r²SCAN predicts that CaInF5 (space group C2/c) has a dE_g/dP of 60.0 meV/GPa, a computed band gap volume deformation potential of -4.31 eV, a computed a_V (lowest direct gap) of -4.31 eV and a bulk modulus of 71.8 GPa. r²SCAN gives Ag5Zn2Al (space group Pbam) a mean net atomic charge of Ag from Bader analysis of -0.35 e, a mean net atomic charge of Zn from Bader analysis of 0.29 e and a mean net atomic charge of Al from Bader analysis of 1.18 e. HSE06 predicts that Rh2AgSn (space group Fm-3m) has a C44 of 87.69 GPa, a Poisson's ratio (Voigt–Reuss–Hill average) of 0.348, a speed of sound (longitudinal, polycrystalline) of 4.843 km/s, a polycrystalline transverse sound velocity of 2.339 km/s and a Debye characteristic temperature from elastic data of 312.3 K. r2SCAN+U predicts that NiPtHfO6 (space group P42nm) has an atomic volume of 11.2 Å³ per atom. HSE06+D3 predicts that zircon-type LuVO4 has a computed smallest valence-to-conduction band separation at the same k-point of 4.61 eV, a density ρ of 6.40 g/cm3 and an energy above the convex hull of competing phases of -191 meV/atom. Measurements on it find a band gap of 3.87 eV (luminescence excitation spectra) and a density of 6.23 g/cm³ (zircon type). r²SCAN predicts that Nb6NiIr (space group Pm-3) has a shear modulus of elasticity of 94.5 GPa, an elastic modulus (E) of 247 GPa, a Poisson ratio (ν) of 0.31, a density ρ of 10.1 g/cm3, a bulk modulus of 213 GPa and a universal anisotropy of 0.60. r²SCAN predicts that ordered Ga0.4Al0.6P0.6As0.4 (space group Imm2) has an atomic volume of 21.3 Å³ per atom. r²SCAN predicts that Pa6NpN12 (space group R-3) has an atomic volume of 14.5 Å³ per atom.